Calculated properties

trigonal Al4N3P in P3m1; HSE06 (remark: without LO-TO splitting); maximum zone-center phonon frequency (no LO-TO splitting) 796 cm⁻¹
orthorhombic Zn2CdHgS3Se in Amm2, biaxially strained by +0.75% in the (100) plane; PBEsol (remark: without LO-TO splitting); maximum zone-center phonon frequency (no LO-TO splitting) 296 cm⁻¹
monoclinic BaTi6O12 in C2/m; r2SCAN+U (remark: has imaginary modes; without LO-TO splitting); maximum zone-center phonon frequency (no LO-TO splitting) 802 cm⁻¹
trigonal Mg2STe in P3m1; r2SCAN (remark: without LO-TO splitting); maximum zone-center phonon frequency (no LO-TO splitting) 369 cm⁻¹
Ba3As14 in P21/c; r2SCAN+rVV10 (remark: without LO-TO splitting); maximum zone-center phonon frequency (no LO-TO splitting) 264 cm⁻¹
tetragonal BaCo2Ge2 in I4/mmm; r2SCAN (remark: without LO-TO splitting); maximum zone-center phonon frequency (no LO-TO splitting) 277 cm⁻¹
orthorhombic SnSe2 in Pbcn; PBEsol (remark: without LO-TO splitting); maximum zone-center phonon frequency (no LO-TO splitting) 203 cm⁻¹
monoclinic Sr2FeN2 in C2/m; r2SCAN (remark: without LO-TO splitting); maximum zone-center phonon frequency (no LO-TO splitting) 615 cm⁻¹
alpha-Zn2V2O7 in C2/c, [001] axis strained uniaxially by -1.5%; r2SCAN (remark: without LO-TO splitting); maximum zone-center phonon frequency (no LO-TO splitting) 981 cm⁻¹
orthorhombic CdS in Pmmn; r2SCAN+rVV10 (remark: without LO-TO splitting); maximum zone-center phonon frequency (no LO-TO splitting) 336 cm⁻¹ [lab value: CdS (F-43m): highest zone-centre phonon 246 cm⁻¹ (film, 4.1 nm, 100 K, in situ resonant Raman)]
tetragonal Be2CuInS4 in I-42m; r2SCAN (remark: without LO-TO splitting); maximum zone-center phonon frequency (no LO-TO splitting) 547 cm⁻¹
rhombohedral Co2Pt2Ni3 in R-3m; PBEsol (remark: without LO-TO splitting); maximum zone-center phonon frequency (no LO-TO splitting) 280 cm⁻¹
rhombohedral MgLa2TiO6 in R-3; B3LYP (remark: without LO-TO splitting); maximum zone-center phonon frequency (no LO-TO splitting) 717 cm⁻¹ [lab value: MgLa2TiO6 (P21/c): highest zone-centre phonon 722.2 cm⁻¹ (powder, Raman)]
Hg4Se3S in Amm2; MACE-MPA-0 (machine-learned potential) (remark: without LO-TO splitting); maximum zone-center phonon frequency (no LO-TO splitting) 213 cm⁻¹
ZnSn2 in C2/m; LDA (remark: without LO-TO splitting); maximum zone-center phonon frequency (no LO-TO splitting) 147 cm⁻¹
monoclinic Sn3SeS3 in P21/m; r2SCAN+rVV10 (remark: without LO-TO splitting); maximum zone-center phonon frequency (no LO-TO splitting) 312 cm⁻¹
InGaPSb in Pmm2, +1.5% uniaxial strain along [100]; PBEsol (remark: without LO-TO splitting); maximum zone-center phonon frequency (no LO-TO splitting) 304 cm⁻¹
PtB in P63/mmc; PET-OMat-S (machine-learned potential) (remark: without LO-TO splitting); maximum zone-center phonon frequency (no LO-TO splitting) 793 cm⁻¹
trigonal Mg3Cd3S4Se2 in P3m1; r2SCAN (remark: without LO-TO splitting); maximum zone-center phonon frequency (no LO-TO splitting) 375 cm⁻¹
rhombohedral Ti2Se3 in R-3c, biaxially strained by -0.5% in the (0001) plane; GFN1-xTB (tight binding) (remark: without LO-TO splitting); maximum zone-center phonon frequency (no LO-TO splitting) 262 cm⁻¹
trigonal Sn2As2Te5 in P-3m1, biaxially strained by +1% in the (0001) plane; rVV10 (remark: without LO-TO splitting); maximum zone-center phonon frequency (no LO-TO splitting) 160 cm⁻¹
niningerite (MgS); r2SCAN (remark: without LO-TO splitting); maximum zone-center phonon frequency (no LO-TO splitting) 237 cm⁻¹ [lab value: highest zone-centre phonon 240 cm⁻¹ (infrared spectroscopy)]
rhombohedral WSSe in R3m, biaxially strained by +1% in the (0001) plane; rev-vdW-DF2 (remark: without LO-TO splitting); maximum zone-center phonon frequency (no LO-TO splitting) 405 cm⁻¹ [lab value: WSSe (Janus 2H-type monolayer, P3m1): highest zone-centre phonon 423 cm⁻¹ (monolayer, 10 K, Raman)]
rhombohedral USn in R-3m, uniaxial strain ∥ [0001]: +2.4%, transverse dimensions constant; MACE-MPA-0 (machine-learned potential) (remark: without LO-TO splitting); maximum zone-center phonon frequency (no LO-TO splitting) 132 cm⁻¹
cubic KI in Fm-3m; revPBE (remark: without LO-TO splitting); maximum zone-center phonon frequency (no LO-TO splitting) 72 cm⁻¹ [lab value: KI (Fm-3m): highest zone-centre phonon 101 cm⁻¹ (film, far-infrared transmission)]
orthorhombic Bi24Ta2O41 in P222; r2SCAN (remark: without LO-TO splitting); maximum zone-center phonon frequency (no LO-TO splitting) 830 cm⁻¹
cubic Mg3HgS4 in P-43m, biaxially strained by +2% in the (110) plane; r2SCAN (remark: without LO-TO splitting); maximum zone-center phonon frequency (no LO-TO splitting) 333 cm⁻¹
monoclinic C28H22O2S4 in P21/c; r2SCAN+D3(BJ) (remark: without LO-TO splitting); maximum zone-center phonon frequency (no LO-TO splitting) 3240 cm⁻¹
hcp Mg, (0001) biaxial strain, ε∥ = +3%, ε⊥ = 0; PET-OMat-S (machine-learned potential) (remark: without LO-TO splitting); maximum zone-center phonon frequency (no LO-TO splitting) 233 cm⁻¹ [lab value: unstrained Mg (hcp, P63/mmc): highest zone-centre phonon 7.23 THz, or 241 cm⁻¹ (290 K, Γ3+ mode, from force-constant fit to measured phonon data)]
tetragonal K2GeI6 in I4/m; SevenNet-l3i5 (machine-learned potential) (remark: without LO-TO splitting); maximum zone-center phonon frequency (no LO-TO splitting) 156 cm⁻¹
cubic Ba2NbSnO6 in Fm-3m; MACE-MPA-0 (machine-learned potential) (remark: without LO-TO splitting); maximum zone-center phonon frequency (no LO-TO splitting) 408 cm⁻¹
Nb2TaMo in C2/m; HSE06 (remark: without LO-TO splitting); maximum zone-center phonon frequency (no LO-TO splitting) 217 cm⁻¹